Measured properties

Q: What unit-cell volume has been measured for C4H5O3F3 (P-1, 30 atoms per cell, 100 K, diffraction)?
A: 300 Å³.

Q: What unit-cell volume has been measured for ScB2 (P6/mmm, Z = 1, 295 K, quoted from earlier work)?
A: 30 Å³.

Task: give the experimental result for Yb2S3 (ε, Al2O3 structure, R-3c, hexagonal axes, Z = 6).
Answer: unit-cell volume 726 Å³

Q: What unit-cell volume has been measured for GaCuO2 (R-3m, hexagonal axes, 12 atoms per cell, diffraction)?
A: 136 Å³.

Q: What unit-cell volume has been measured for Ca3SiO5 (R, R3m, hexagonal axes, Z = 9, single crystal, stabilised with Sr)?
A: 1080 Å³.

Task: give the experimental result for PrAuSn (CaIn2 type, P63/mmc, 6 atoms per cell, X-ray powder diffraction).
Answer: unit-cell volume 147 Å³

Q: What unit-cell volume has been measured for MnSeO3 (Pnma, 20 atoms per cell, diffraction)?
A: 246 Å³.

Task: give the experimental result for Fe3Pt (Pm-3m, 4 atoms per cell).
Answer: unit-cell volume 52 Å³

Task: give the experimental result for K3Sb5O14 (Pba2, Z = 4, diffraction).
Answer: unit-cell volume 1270 Å³

Task: give the experimental result for KAlSiO4 (P63, 14 atoms per cell, diffraction).
Answer: unit-cell volume 201 Å³

Task: give the experimental result for CsFeF3 (hexagonal BaTiO3 type, P63/mmc, Z = 6, X-ray diffraction).
Answer: unit-cell volume 489 Å³

Task: give the experimental result for Yb2AlB6 (Pbam, 36 atoms per cell, diffraction).
Answer: unit-cell volume 375 Å³

Q: What unit-cell volume has been measured for TaCr2 (MgCu2 type, Fd-3m, 24 atoms per cell)?
A: 335 Å³.

Task: give the experimental result for Na2S2 (β, Li2O2 type, P63/mmc, 8 atoms per cell, X-ray diffraction).
Answer: unit-cell volume 179 Å³

Q: What unit-cell volume has been measured for V3Ir (Pm-3n, 8 atoms per cell, diffraction)?
A: 110 Å³.

Task: give the experimental result for RbV3Se2O12 (P63, Z = 2, 293 K, diffraction).
Answer: unit-cell volume 506 Å³